First-principles data

r2SCAN gives triclinic Li3CuU2Se6 [P-1, #2] a volume of 23.5 Å³/atom. PBEsol gives orthorhombic LaRu2Si [Cmcm, #63] a volume of 18.6 Å³/atom. r2SCAN gives monoclinic Ba2SrCaS4 [P2/m, #10] a volume of 29.1 Å³/atom. optB88-vdW predicts that tetragonal CaRuP [P4/nmm, #129] has a volume of 18.7 Å³/atom. r2SCAN predicts that orthorhombic Sc3RuRh2Ge3 [Amm2, #38] has a volume of 16.3 Å³/atom. MACE-MPA-0 (machine-learned potential) predicts that BiOF [R-3m] has a volume of 16.2 Å³/atom. Experimentally, BiOF (P4/nmm) has a volume of 14.57 Å³/atom (diffraction). rigid-ion Morse (force field) predicts that rhombohedral NiCr2SnO6 [R3, #146] has a volume of 10.5 Å³/atom. PBEsol gives FeIr4Ge3 [P4/mmm] a volume of 14.0 Å³/atom.